Y-Mg compound Y<sub>4</sub>Mg<sub>5</sub> (No. 139); DFT (r2SCAN); imaginary dielectric function ε<sub>2</sub> (interband only) at 3 eV: 7.8; imaginary dielectric function ε<sub>2</sub> (interband only) at 5 eV: 4.0
CaMg(AsO4)F (C2/c); DFT (r2SCAN); formation enthalpy: -2.73 eV atom⁻¹
Ag3Al (Pmmn); DFT (r2SCAN); incompressibility: 109 GPa
Mn<sub>3</sub>PaO<sub>6</sub> (manganese protactinium oxide) (No. 1); r²SCAN+U; electron m* (∥ c): 1.9 m₀; m<sub>e</sub>* (2° from [100]): 12 m₀
GeTe (No. 62), neutral Te vacancy (VTe), Te-rich; r²SCAN+rVV10; formation energy E<sub>f</sub>: 1.83 eV
BaZn<sub>2</sub>(PO<sub>4</sub>)<sub>2</sub> (No. 14), Zn self-interstitial (Zn<sub>i</sub>); DD-RSH-CAM (remark: further charges may be stable); (2+/0) defect level above the top of the valence band: 5.56 eV; (2+/0) defect level below the bottom of the conduction band: 3.33 eV
Ni3P2 (C2/m); DFT (r2SCAN); elastic tensor component C<sub>11</sub>: 315 GPa; elastic tensor component C<sub>12</sub>: 150 GPa; elastic tensor component C<sub>13</sub>: 156 GPa; elastic tensor component C<sub>22</sub>: 298 GPa; elastic tensor component C<sub>23</sub>: 132 GPa; elastic tensor component C<sub>33</sub>: 219 GPa
Cu2ZnSnSe4 (I-42m); HSEsol; V/N: 22.6 Å3/atom [measured: volume = 22.93 Å³/atom (diffraction)]
Ti-Pt-Au compound TiPt<sub>4</sub>Au<sub>4</sub> (No. 8); SevenNet-0 (machine-learned potential); V/N: 16.5 Å3/atom
Mg-Pd-Ga compound Mg<sub>3</sub>Pd<sub>4</sub>Ga<sub>4</sub> (No. 71); DFT (r2SCAN); Pd 4d partial density of states at the Fermi level per eV per Pd atom: 0.15; Ga 4s partial density of states at the Fermi level per eV per Ga atom: 0.096; Ga 4p partial density of states at the Fermi level per eV per Ga atom: 0.41
MgPd<sub>5</sub>P (magnesium palladium phosphide) (No. 123); LAK; D(E) averaged from about 0.2 eV below to about 0.2 eV above E<sub>F</sub>: 0.273 states/eV per atom
HfSe<sub>3</sub> (hafnium selenide) (No. 11), Sb-on-Se substitution (SbSe), 2e site at (0.61, 0.25, 0.83), most favorable growth conditions for the defect; r²SCAN+rVV10 with HSE06 band edges; defect formation energy of the +3 charge state for E<sub>F</sub> at the valence band edge: 1.71 eV; defect formation energy of the +2 charge state for E<sub>F</sub> at the valence band edge: 1.69 eV; defect formation energy of the +1 charge state for E<sub>F</sub> at the valence band edge: 1.82 eV; defect formation energy of the 0 charge state for E<sub>F</sub> at the valence band edge: 2.15 eV; defect formation energy of the -1 charge state for E<sub>F</sub> at the valence band edge: 2.90 eV
YTi6Ge4 (R-3m); DFT (r2SCAN); saturation magnetization: 0.37 T; spin polarisation at the Fermi level: -37 %
La2Rh2Bi, (100) film, about 8 Å thick (on the ordered crystal's own axes), with Ce for the outermost La; DFT (PBEsol) (remark: doubtful); average distance from each atom to its closest neighbor: 2.656 Å; distance from a substituted site to the nearest host atom in the film: 2.546 Å
V<sub>2</sub>O<sub>3</sub>F (No. 74); r²SCAN+U; effective density of states in the valence band at room temperature: 1.1e+20 cm⁻³; energy offset ΔE to the next same-spin valence band: 0.23 eV; splitting between the highest spin-up and highest spin-down valence states: 1.92 eV
Sr<sub>2</sub>YPd<sub>3</sub>Sb<sub>4</sub> (strontium yttrium palladium antimonide) (No. 115); r²SCAN+rVV10; V/N: 25.1 Å3/atom
C<sub>4</sub>H<sub>18</sub>Ca<sub>2</sub>Cl<sub>4</sub>O<sub>8</sub> (No. 14); hybrid DFT (HSE06); theoretical E<sub>g</sub>^dir: 6.79 eV; theoretical E<sub>g</sub> (with SOC): 6.79 eV
RbCsAg<sub>3</sub>AuP<sub>2</sub> (No. 8); DFT (PBEsol); formation enthalpy: -0.20 eV atom⁻¹
LaRu (Pm-3m); PET-OMAD-S (machine-learned potential); incompressibility: 100 GPa
Mg(0001)/K<sub>2</sub>Te(111) stack; r²SCAN+rVV10; d<sub>min</sub> (film–substrate): 2.90 Å; interface dipole potential: 1.37 eV
CaScAlSiO<sub>6</sub> (No. 5), conduction electrons; r²SCAN + SOC; 600 K Seebeck coefficient when doped to 1e+18 carriers per cubic centimeter: -785 μV/K; 600 K Seebeck coefficient when doped to 1e+19 carriers per cubic centimeter: -587 μV/K; 600 K Seebeck coefficient when doped to 1e+20 carriers per cubic centimeter: -388 μV/K; 600 K Seebeck coefficient when doped to 1e+21 carriers per cubic centimeter: -190 μV/K
Sr-Zn-Ga compound Sr<sub>3</sub>Zn<sub>3</sub>Ga<sub>2</sub> (No. 63); DFT (r2SCAN); reflectance dip wavelength: 440 nm; reflectance R(λ<sub>dip</sub>): 48 %
Sr<sub>2</sub>AuSb (strontium gold antimonide) (No. 225); r²SCAN+rVV10; net magnetic moment μ: 0.00 μ_B/atom
Hf2ZrSe6 (C2/m); r²SCAN + SOC (remark: The undoped crystal's own electrons and holes change the coefficient by 10 μV/K or more up to 10¹⁸ per cm³ at 600 K and up to 10¹⁹ at 900 K, and the second set's often at heavier doping and lower temperature too. Those values hang on the gap, and on giving electrons and holes the same relaxation time. r2SCAN usually makes a gap too narrow. HSE06 gives these bands a gap of 0.77 eV); thermoelectric power of the undoped crystal at room temperature with density-of-states scattering: 574 μV/K; thermoelectric power of the undoped crystal at 600 K with density-of-states scattering: 260 μV/K; thermoelectric power of the undoped crystal at 900 K with density-of-states scattering: 146 μV/K
NaK<sub>4</sub>NBr<sub>2</sub> (No. 166); MACE-MPA-0 (machine-learned potential) (remark: doubtful: it relaxed to a cell whose proportions differ from the given one's by over 8%); V/N: 32.1 Å3/atom
TiMoVO6 (P42nm); PBEsol+DMFT; largest persistent d-electron local moment in the paramagnet: 0.951 μB; largest equal-time local magnetic moment of any d shell: 1.775 μB; quasiparticle mass enhancement factor m*/m<sub>b</sub>: 1.947
Sc-Ti-Rh compound ScTiRh (No. 129); DFT (r2SCAN); imaginary dielectric function ε<sub>2</sub> (interband only) at 3 eV: 12; imaginary dielectric function ε<sub>2</sub> (interband only) at 5 eV: 9.9
Cu2CdSnSe3S (Cm), In on Cd's site; r²SCAN with HSE06 band edges; (+/0) defect level above the top of the valence band: 0.73 eV; (+/0) defect level below the bottom of the conduction band: 0.01 eV
Ga3In2P4Sb (Imm2); DFT (PBEsol); incompressibility: 69 GPa
monazite-type YPO<sub>4</sub>, calculated at 300 K; DFT (r2SCAN); frequency below which phonons contribute 50% of κ<sub>L</sub> in 100 nm grains: 85 1/cm; frequency below which phonons contribute 90% of κ<sub>L</sub> in 100 nm grains: 268 1/cm
Li2ZnGeS4 (Fmm2); DFT (PBEsol); V/N: 19.4 Å3/atom [measured: Li2ZnGeS4 (Pc): volume = 19.84 Å³/atom (296 K, diffraction)]
CeZnN<sub>2</sub> (cerium zinc nitride) (No. 166); DFT (r2SCAN); hole effective mass m<sub>h</sub>* in the (001) plane: 1.3 m₀; c-axis hole mass m<sub>h</sub>,c: 1.3 m₀